DFT results

formula	space group	system	method	remark	result	experiment
DyCl$_{3}$	Cmcm	evaluated at temperature T = 300 K	r²SCAN+rVV10	-	lattice thermal conductivity 3.2 W/(m K); isotopically pure lattice thermal conductivity 3.2 W/(m K); lattice thermal conductivity in 100 nm grains 2.3 W/(m K); lattice thermal diffusivity 1.9 mm²/s; isochoric heat capacity 1.66 MJ/(m³ K); heat capacity weighted anharmonic linewidth percent of frequency 2.8	-
CoGeTe	Pbca	Sb replacing Te, growth conditions giving the lowest defect formation energy	r²SCAN with HSE06 band edges	-	formation energy with Fermi level in mid gap 0.44 eV	-
Sc$_{2}$GaGe$_{2}$	Immm	-	r2SCAN meta-GGA	-	elastic constant (C44) 25.5 GPa; elastic constant (C55) 75.6 GPa; elastic constant (C66) 43.7 GPa	-
ordered Hf$_{0.5}$Ti$_{0.5}$O$_{2}$	P$\bar{1}$	-	r2SCAN meta-GGA	-	elastic constant (C11) 366 GPa; elastic constant (C12) 146 GPa; elastic constant (C13) 143 GPa; elastic constant (C22) 354 GPa; elastic constant (C23) 96.6 GPa; elastic constant (C33) 286 GPa	-
FeCo$_{3}$	P$\bar{3}$m1	-	r2SCAN meta-GGA	-	density of states within about 0.2 eV of the Fermi level 0.657 states/eV per atom; spin polarisation near the Fermi level -61.85 %; largest spin moment on one atom 2.820 μB	-
MnRh$_{12}$Pt$_{3}$	P4/mmm	-	r2SCAN meta-GGA	-	net magnetic moment 0.08 μB per atom	-
C8H15AlN4O8P2	P-1	-	r²SCAN+rVV10	-	field gradient Vzz (Al) 0.56 ×10²¹ V/m²; field gradient's asymmetry (Al) 0.78; quadrupole coupling size (Al) 1.98 MHz; highest NQR line (Al) 0.543 MHz	-
ZrTi$_{2}$Ni$_{9}$	R$\bar{3}$m	-	r2SCAN meta-GGA	-	nearest neighbours (Ni–Ni) 2.44 Å; nearest neighbours (Ti–Ni) 2.53 Å; nearest neighbours (Zr–Ni) 2.56 Å	-
Sc$_{6}$CuIn$_{5}$	Cmmm	-	r2SCAN meta-GGA	-	largest spin moment within a sphere 0.27 μB	-
Sc2LiAgS4	Ima2	-	r²SCANh	-	computed smallest direct gap 1.778 eV	-
MgSi(BO3)2	R-3	-	HSE06 hybrid DFT	-	computed least direct gap 8.05 eV	-
K$_{2}$PbTiTe$_{4}$	P2/m	-	r2SCAN meta-GGA	without LO-TO splitting	highest zone-center phonon frequency 187 cm⁻¹	-
C$_{6}$H$_{18}$F$_{4}$O$_{2}$P$_{2}$Si	P2$_{1}$/c	-	r²SCAN+rVV10	-	energy above hull 0.0 meV/atom; cohesive energy 4.23 eV/atom; density 1.65 g/cm³	-
ZnAu$_{2}$F$_{8}$	P2$_{1}$/c	neutral vacant F site, lattice site 4e, (x, y, z) = (0.44, 0.7, 0.28), at the F-rich chemical potential	r2SCAN meta-GGA	-	unrelaxed formation energy 2.95 eV; change of net moment 1 μB	-
collinsite (Ca$_{2}$Mg(PO$_{4}$)$_{2}$·2H$_{2}$O)	-	electron carriers	r²SCAN+SOC	-	highest power factor over relaxation time (300 K) 2.9 ×10¹⁰ W/(m K² s); highest power factor over relaxation time (600 K) 8.0 ×10¹⁰ W/(m K² s); highest power factor over relaxation time (900 K) 14 ×10¹⁰ W/(m K² s)	-
Ti$_{2}$VCu	P4$_{2}$/mmc	-	OFR2	-	density of states within about 0.2 eV of the Fermi level 0.873 states/eV per atom	-
Mn$_{4}$AuZnN$_{2}$	Amm2	-	r2SCAN meta-GGA	-	quadrupole coupling size (N) 0.601 MHz; highest NQR line (N) 0.451 MHz	-
chalcopyrite CuAlSe$_{2}$	I$\bar{4}$2d	-	MACE-MPA-0 (machine-learned potential)	-	volume 22.3 Å³ per atom	volume 21.54 Å³/atom (diffraction)
SbBrF$_{8}$	Pcca	-	r²SCAN+rVV10	-	mean Bader charge (Sb) 3.40 e; mean Bader charge (Br) 1.69 e; mean Bader charge (F) -0.64 e	-
Ba$_{2}$Si$_{2}$O$_{5}$(OH)$_{2}$·H$_{2}$O	Fdd2	-	r2SCAN meta-GGA	-	nearest neighbours (H–O) 0.99 Å; nearest neighbours (Si–O) 1.60 Å; nearest neighbours (Ba–O) 2.62 Å	-
CoRuGaSi	F-43m	-	r2SCAN meta-GGA	-	states at the Fermi level per eV per atom of its element (Co 3d) 0.36; states at the Fermi level per eV per atom of its element (Ru 4d) 0.39; states at the Fermi level per eV per atom of its element (Ga 4s) 0.047; states at the Fermi level per eV per atom of its element (Ga 4p) 0.094; states at the Fermi level per eV per atom of its element (Si 3p) 0.10	-
Ga3Al3B2As8	R3m	-	DFT (PBEsol)	-	elastic constant C44 40.66 GPa; Poisson's ratio (Hill average) 0.255; Vickers hardness (empirical estimate) 7.016 GPa; longitudinal speed of sound in a polycrystal 5.521 km/s; transverse speed of sound in a polycrystal 3.168 km/s; elastic Debye temperature 383.3 K	-
wolframite-type GaTaO4	P2/c	-	r2SCAN meta-GGA	-	volume 10.6 Å³ per atom	-
Nb$_{3}$PoAt$_{7}$	P3m1	-	r²SCAN+rVV10	-	energy above hull 0.0 meV/atom; density 8.46 g/cm³; formation energy with spin-orbit coupling -0.265 eV/atom; states at Fermi level with spin-orbit coupling 0.08 per eV per atom	-